Computed values

Te$_6$O$_{11}$Cl$_2$ (space group P2$_1$) was studied in a learned potential, harmonic, on a structure that the potential relaxed and DFT didn't, where its edge ratio ν$_{high}$/ν$_{low}$ of the lowest-lying vibrational band gap predicted by an ML potential (1 for a gapless spectrum) equals 1.34, its zero-point energy from a machine-learned potential equals 58.0 meV/atom and its vibrational entropy at 298 K from a machine-learning potential equals 475 J/(mol K).

Within DFT-PBEsol, AlGa$_2$P$_3$ (space group P3m1) is found to have a S(298.15 K) of 148.14 J/(mol K).

Within DFT-PBEsol, Sn3SiO8 (space group Immm) is found to have a mean electronic dielectric constant ε$_∞$ of 4.364, an average linear thermal expansion coefficient at room temperature of 4.660 10⁻⁶/K, a heat-capacity-weighted average of the mode Grüneisen parameters at room temperature of 1.031, a C$_p$ at room temperature of 216.8 J/(mol K), a S(298.15 K) of 196.4 J/(mol K) and a polarization-averaged long-wavelength refractive index of 2.089.

CdHf$_2$ (space group I4/mmm) was studied in PET-OMAD-S (machine-learned potential), where its minimum optical phonon frequency ω$_{min}$ at the Γ point (imaginary modes negative) equals 86.28 cm⁻¹, its average linear thermal expansion coefficient at room temperature equals 24.99 10⁻⁶/K, its linear thermal expansion coefficient perpendicular to the c axis at room temperature equals 17.12 10⁻⁶/K, its α$_c$ at room temperature equals 40.73 10⁻⁶/K, its heat-capacity-weighted average of the mode Grüneisen parameters at room temperature equals 3.224 and its C$_p$ at room temperature equals 78.51 J/(mol K).

Within PET-MAD, harmonic (on a structure that the potential relaxed and DFT didn't), YTlSe$_2$ (space group R$\bar{3}$m) is found to have an edge ratio ν$_{high}$/ν$_{low}$ of the lowest-lying vibrational band gap predicted by an ML potential (1 for a gapless spectrum) of 1, a zero-point energy from a machine-learned potential of 19.4 meV/atom, a vibrational entropy at 298 K from a machine-learning potential of 184.4 J/(mol K) and a constant-volume heat capacity C$_V$ at 298 K (MLIP, harmonic approximation) of 97.2 J/(mol K).

monoclinic lanthanum tantalate (LaTaO4) was studied in r²SCAN, harmonic, where its upper-to-lower edge frequency ratio of the lowest phonon band gap (r2SCAN, 1 if no gap) equals 1, its r2SCAN ZPE equals 61.9 meV/atom and its r2SCAN phonon entropy S$_{ph}$(298 K) equals 131.4 J/(mol K).

In experiments on Sr (Fm-3m), the linear thermal expansion coefficient is 22.5 10⁻⁶/K (298 K, CRC Handbook value), the linear thermal expansion coefficient is 22.5 10⁻⁶/K (298 K), the Grüneisen parameter is 0.93 and the heat capacity is 26.79 J/(mol K) (298 K). In experiments on Sr (fcc, Fm-3m), the linear thermal expansion coefficient is 22.6 10⁻⁶/K (293 K). Within DFT-PBEsol, hexagonal close-packed strontium (Sr) is found to have a minimum optical phonon frequency ω$_{min}$ at the Γ point (imaginary modes negative) of 40.68 cm⁻¹, an average linear thermal expansion coefficient at room temperature of 22.04 10⁻⁶/K, a linear thermal expansion coefficient perpendicular to the c axis at room temperature of 21.05 10⁻⁶/K, an α$_c$ at room temperature of 24.01 10⁻⁶/K, a heat-capacity-weighted average of the mode Grüneisen parameters at room temperature of 0.976 and a C$_p$ at room temperature of 26.15 J/(mol K).

Within PBEsol, harmonic, InNaSe$_2$ (space group I4/mcm) (element: Na) is found to have a ratio of upper to lower edge frequency of the lowest phonon band gap (PBEsol, 1 if no gap) of 1, an E$_{ZPE}$ from PBEsol phonons of 21.8 meV/atom, a harmonic lattice entropy at 298 K from PBEsol phonons of 172.8 J/(mol K), a mean vibration frequency ⟨ω⟩ of sodium atoms with the PBEsol functional of 100 cm⁻¹, a PBEsol ⟨F⟩ of Na of 15 N/m and a one-dimensional root mean square displacement of sodium atoms at 0 K (PBEsol) of 0.0903 Å.

AlLaCaO$_4$ (space group I4mm) was studied in PET-MAD, quasi-harmonic to first order, at constant pressure (on a structure that the potential relaxed and DFT didn't), where its molar heat capacity C$_p$ at room temperature using a machine-learning force field equals 140.0 J/(mol K).

Within a learned potential, harmonic, at constant volume, on a structure that the potential relaxed and DFT didn't, Ni3Pt3SnTe2 (space group I4mm) is found to have a constant-volume heat capacity C$_V$ at 298 K (MLIP, harmonic approximation) of 216.0 J/(mol K).

AlCuPN$_3$ (space group C222$_1$) was studied in PBEsol, quasi-harmonic to first order, at constant pressure, with the electrons' part, if any, where its C$_p$ at room temperature (PBEsol) equals 95.4 J/(mol K).

Within PBEsol, quasi-harmonic to first order, at constant pressure, with the electrons' part, if any, CuLuAs$_2$ (space group P4/nmm) is found to have a C$_p$ at room temperature (PBEsol) of 98.8 J/(mol K).

potassium telluride (K$_2$Te) (space group Fm$\bar{3}$m) was studied in PET-OMAD-S (machine-learned potential), where its average linear thermal expansion coefficient at room temperature equals 24.13 10⁻⁶/K, its heat-capacity-weighted average of the mode Grüneisen parameters at room temperature equals 1.050, its C$_p$ at room temperature equals 75.33 J/(mol K) and its S(298.15 K) equals 145.65 J/(mol K).

TiHfC2 (space group P4/mmm) was studied in PET-OMAD-S (machine-learned potential), where its S(298.15 K) equals 69.32 J/(mol K).

Within r²SCAN, harmonic, at constant volume, Li7AlTa2O10 (space group P-1) is found to have a lattice specific heat at 298 K in the harmonic approximation (r2SCAN) of 364 J/(mol K).

Within PBEsol, harmonic, at constant volume, CrPrSrO$_4$ (space group I4mm) is found to have a constant-volume heat capacity at 298 K (PBEsol, harmonic approximation) of 141.4 J/(mol K).

TiHoO$_3$ (space group Pnma) (element: O) was studied in r²SCAN, harmonic, at constant volume, where its lattice specific heat at 298 K in the harmonic approximation (r2SCAN) equals 99.0 J/(mol K).

Within PET-OMAD-S (machine-learned potential), HgCdS$_2$ (space group R3m) is found to have a minimum optical phonon frequency ω$_{min}$ at the Γ point (imaginary modes negative) of 29.83 cm⁻¹, an average linear thermal expansion coefficient at room temperature of 3.902 10⁻⁶/K, a heat-capacity-weighted average of the mode Grüneisen parameters at room temperature of 0.450, a C$_p$ at room temperature of 93.52 J/(mol K) and a S(298.15 K) of 160.80 J/(mol K).

Ca$_3$SbP (space group Pnma) (temperature: 300) was studied in self-consistent phonons (a learned potential corrected by r²SCAN, on DFT's structure as the potential relaxed it when warm), where its SCPH vibrational entropy S$_{vib}$ at room temperature (r2SCAN-corrected potential) equals 179.5 J/(mol K) and its dynamical stabilization temperature (SCPH, r2SCAN-corrected potential) equals 0.0 K.

In experiments on NaI (Fm-3m) at ambient pressure, the heat capacity is 52.09 J/(mol K) (298 K) and the standard entropy is 98.5 J/(mol K) (298 K). In experiments on NaI (NaCl type, Fm-3m) at ambient pressure, the linear thermal expansion coefficient is 48 10⁻⁶/K. In experiments on NaI (rock salt, Fm-3m) at ambient pressure, the Grüneisen parameter is 1.744 (single crystal, 300 K, thermodynamic). Within PET-OMAD-S (machine-learned potential), sodium iodide (NaI) (space group Fm$\bar{3}$m) (1.5 GPa) is found to have an average linear thermal expansion coefficient at room temperature of 31.09 10⁻⁶/K, a heat-capacity-weighted average of the mode Grüneisen parameters at room temperature of 1.621, a C$_p$ at room temperature of 50.90 J/(mol K) and a S(298.15 K) of 92.66 J/(mol K).

Within r²SCAN+rVV10, harmonic, at constant volume, PdNiSb$_2$ (space group P$\bar{3}$m1) (element: Sb) is found to have a lattice specific heat at 298 K in the harmonic approximation (r2SCAN) of 95.6 J/(mol K).

Within PBEsol, harmonic, RbInP2S6 (space group P312) (element: Rb) is found to have a ratio of upper to lower edge frequency of the lowest phonon band gap (PBEsol, 1 if no gap) of 1.06, an E$_{ZPE}$ from PBEsol phonons of 43.1 meV/atom, a harmonic lattice entropy at 298 K from PBEsol phonons of 329 J/(mol K), a constant-volume heat capacity at 298 K (PBEsol, harmonic approximation) of 217 J/(mol K) and a mean vibration frequency ⟨ω⟩ of rubidium atoms with the PBEsol functional of 58 cm⁻¹.

When MgS (Fm-3m) at ambient pressure is measured, the heat capacity is 45.6 J/(mol K) (298.15 K, evaluated compilation) and the standard entropy is 50.33 J/(mol K) (298.15 K). When MgS (cubic, Fm-3m) at ambient pressure is measured, the linear thermal expansion coefficient is 14.6 10⁻⁶/K. Within DFT-PBEsol, rock-salt magnesium sulfide (MgS) (15 GPa) is found to have an average linear thermal expansion coefficient at room temperature of 7.552 10⁻⁶/K, a heat-capacity-weighted average of the mode Grüneisen parameters at room temperature of 1.322, a C$_p$ at room temperature of 42.82 J/(mol K) and a S(298.15 K) of 41.42 J/(mol K).

Within a learned potential, harmonic, on a structure that the potential relaxed and DFT didn't, TiLi$_2$TeO$_6$ (space group R3) is found to have an edge ratio ν$_{high}$/ν$_{low}$ of the lowest-lying vibrational band gap predicted by an ML potential (1 for a gapless spectrum) of 1.05, a zero-point energy from a machine-learned potential of 77.5 meV/atom and a vibrational entropy at 298 K from a machine-learning potential of 147 J/(mol K).

In the lab, SiS2 (Ibam) shows a heat capacity of 77.5 J/(mol K) (298 K) and a standard entropy of 80.3 J/(mol K) (298 K). SiS2 (space group P3221) was studied in DFT-PBEsol, where its minimum optical phonon frequency ω$_{min}$ at the Γ point (imaginary modes negative) equals 58.27 cm⁻¹, its linear thermal expansion coefficient perpendicular to the c axis at room temperature equals 19.16 10⁻⁶/K, its heat-capacity-weighted average of the mode Grüneisen parameters at room temperature equals 0.726, its C$_p$ at room temperature equals 62.61 J/(mol K) and its S(298.15 K) equals 77.79 J/(mol K).

Experiment gives Zr (P63/mmc) a linear thermal expansion coefficient of 5.78 10⁻⁶/K (hcp), a Grüneisen parameter of 0.92 (298 K, heat capacity taken from Debye model, expansion and bulk modulus), a heat capacity of 6.06 cal/(mol K) (α, 298 K) and a standard entropy of 39 J/(mol K) (298.15 K, evaluated compilation). alpha-Zr (space group P63/mmc) was studied in DFT-PBEsol, where its minimum optical phonon frequency ω$_{min}$ at the Γ point (imaginary modes negative) equals 67.95 cm⁻¹, its average linear thermal expansion coefficient at room temperature equals 5.317 10⁻⁶/K, its heat-capacity-weighted average of the mode Grüneisen parameters at room temperature equals 0.854, its C$_p$ at room temperature equals 25.00 J/(mol K) and its S(298.15 K) equals 40.95 J/(mol K).

Experimentally, Al2O3 (R-3c) has a heat capacity of 77.5 J/(mol K) (α, sapphire, single crystal, 291 K). α-alumina (Al2O3) (space group R$\bar{3}$c) was studied in r²SCAN, quasi-harmonic to first order, at constant pressure, with the electrons' part, if any, where its C$_P$ (r²SCAN, T = 300 K) equals 80.0 J/(mol K).

Within a learned potential, harmonic, on a structure that the potential relaxed and DFT didn't, IrPbCa$_2$O$_6$ (space group P2$_1$) is found to have an edge ratio ν$_{high}$/ν$_{low}$ of the lowest-lying vibrational band gap predicted by an ML potential (1 for a gapless spectrum) of 1.16, a zero-point energy from a machine-learned potential of 57.2 meV/atom and a vibrational entropy at 298 K from a machine-learning potential of 234 J/(mol K).

Within PBEsol, harmonic, at constant volume, CdZnS2 (space group I-42d) is found to have a constant-volume heat capacity at 298 K (PBEsol, harmonic approximation) of 91.2 J/(mol K).

Within r²SCAN, harmonic, Hg$_3$AuCaCs (space group P3m1) is found to have an upper-to-lower edge frequency ratio of the lowest phonon band gap (r2SCAN, 1 if no gap) of 1.13, a r2SCAN ZPE of 12.8 meV/atom and a r2SCAN phonon entropy S$_{ph}$(298 K) of 337.8 J/(mol K).

In experiments on ZnO (P63mc), the Grüneisen parameter is 0.81. In experiments on ZnO (hexagonal, P63mc), the linear thermal expansion coefficient is 4 10⁻⁶/K (single crystal, whisker). In experiments on ZnO (wurtzite, P63mc), the heat capacity is 40.2 J/(mol K) (298 K). In experiments on ZnO (zincite, P63mc), the standard entropy is 43.9 J/(mol K) (298 K). Within PET-OMAD-S (machine-learned potential), ZnO (space group F-43m) is found to have an average linear thermal expansion coefficient at room temperature of 3.330 10⁻⁶/K, a heat-capacity-weighted average of the mode Grüneisen parameters at room temperature of 0.503, a C$_p$ at room temperature of 40.44 J/(mol K) and a S(298.15 K) of 45.78 J/(mol K).

When AlSb (F-43m) is measured, the linear thermal expansion coefficient is 3.7 10⁻⁶/K (zincblende, 300 K), the Grüneisen parameter is 0.6 (high-temperature value, thermal expansion), the heat capacity is 46.4 J/(mol K) (zincblende, 298.15 K) and the standard entropy is 63 J/(mol K) (zincblende, 298 K). AlSb (space group F-43m) was studied in DFT-PBEsol, where its average linear thermal expansion coefficient at room temperature equals 3.943 10⁻⁶/K, its heat-capacity-weighted average of the mode Grüneisen parameters at room temperature equals 0.495, its C$_p$ at room temperature equals 45.64 J/(mol K) and its S(298.15 K) equals 66.52 J/(mol K).